Simulation summary

1. BaSnTe2 in P21/c: r2SCAN+rVV10 energy above hull 24 meV/atom, cohesive energy 3.85 eV/atom, density 5.69 g/cm³, formation energy with spin-orbit coupling -1.166 eV/atom
2. Ti2AuSn in P4/mmm: DFT (r2SCAN) states at the Fermi level per eV per atom of its element (Ti 3d) 0.52, states at the Fermi level per eV per atom of its element (Au 5d) 0.076, states at the Fermi level per eV per atom of its element (Sn 5s) 0.002, states at the Fermi level per eV per atom of its element (Sn 5p) 0.072
3. Ba2TbO3Cl in P4/nmm: DFT (r2SCAN) distance to the next valence band 0.00 eV
4. C4H10Cl2GaN in P2_1/c: r2SCAN+rVV10 shifted to the HSE06 gap refractive index at long wavelengths 1.63, electronic permittivity 2.65, refractive index at 589 nm 1.64, birefringence at long wavelengths 0.045, birefringence at 589 nm 0.048, Abbe number 53
5. CsSbO2(0 1 0) slab in C2/c, outermost layer Cs, subsurface Sb: DFT (r2SCAN) filled surface states above valence top 0.14 eV, tensile surface stress averaged over directions 0.5 N/m
6. La2CuGaSe5 in Cmc2_1, La_Ga defect: r2SCAN+rVV10 with HSE06 band edges transition level above valence band (+1/0) 0.03 eV, transition level below conduction band (+1/0) 1.37 eV
7. Sr2SnO4 in Imma: DFT (r2SCAN) density 5.03 g/cm³, energy above competing phases 159 meV/atom, cohesive energy 5.08 eV/atom
8. Ti5Si3 on Si(111), with segregated In: r2SCAN with HSE06 band edges (remark: this method failed its lab check) electron barrier 0.35 eV, hole barrier 0.77 eV
9. SrMgZn2In2 in P-3m1: r2SCAN+SOC density of states within about 0.2 eV of the Fermi level 0.351 states/eV per atom
10. Eu3GaO6 in Cmc2_1: DFT (r2SCAN) magnetisation 1.49 T
11. ZrB12 in Fm-3m: PET-OMAD, Reuss's bound at 300 K, on a structure that the potential relaxed and DFT didn't bulk modulus 232 GPa; vs measured: bulk modulus = 234 GPa (from elastic constants measured at low temperature)
12. 4H-SiC, Ga_Si-B_C complex: hybrid DFT (HSE06) (remark: B_C–Ga_Si(+4) can rearrange into a lower defect; B_C–Ga_Si(+4) may not be converged; at or just beyond a band edge in HSE06) transition level above valence band (+4/0) 0.00 eV, transition level below conduction band (+4/0) 3.14 eV
13. ErAsTe in Pnma: DFT (r2SCAN) (remark: 4f levels left out) energy above hull 0.0 meV/atom, density 8.28 g/cm³, formation energy with spin-orbit coupling -1.317 eV/atom
14. Mn23FeO32 in P-1: r2SCAN+U shifted to the HSE06 gap computed onset above band gap 0.10 eV, onset of direct absorption at 10 per μm 3.35 eV, direct absorption at 589 nm 0.00 per μm, efficiency of an ideal solar cell 0.5 μm thick by direct absorption 9.1 %
15. CrRu2Zn2 in I4/mmm: MACE-MPA-0 (machine-learned potential) energy of formation -0.02 eV/atom
16. BaSrZr2As4 in P-6m2, 1 + 1 superlattice: hybrid DFT (HSE06) (remark: doubtful: it includes the strain energy of another functional's geometry) energy of formation -1.31 eV/atom